lanthanum aluminum indium oxide La2AlInO6 in R-3 by r²SCAN => mean electronic dielectric constant ε_∞ 4.422, orientationally averaged refractive index in the long-wavelength limit 2.103, extraordinary minus ordinary refractive index -0.075
CdCrF6 in R-3 by GGA-PBEsol => mean atomic volume 13.6 A^3/atom [experiment: volume 13.42 Å³/atom (diffraction)]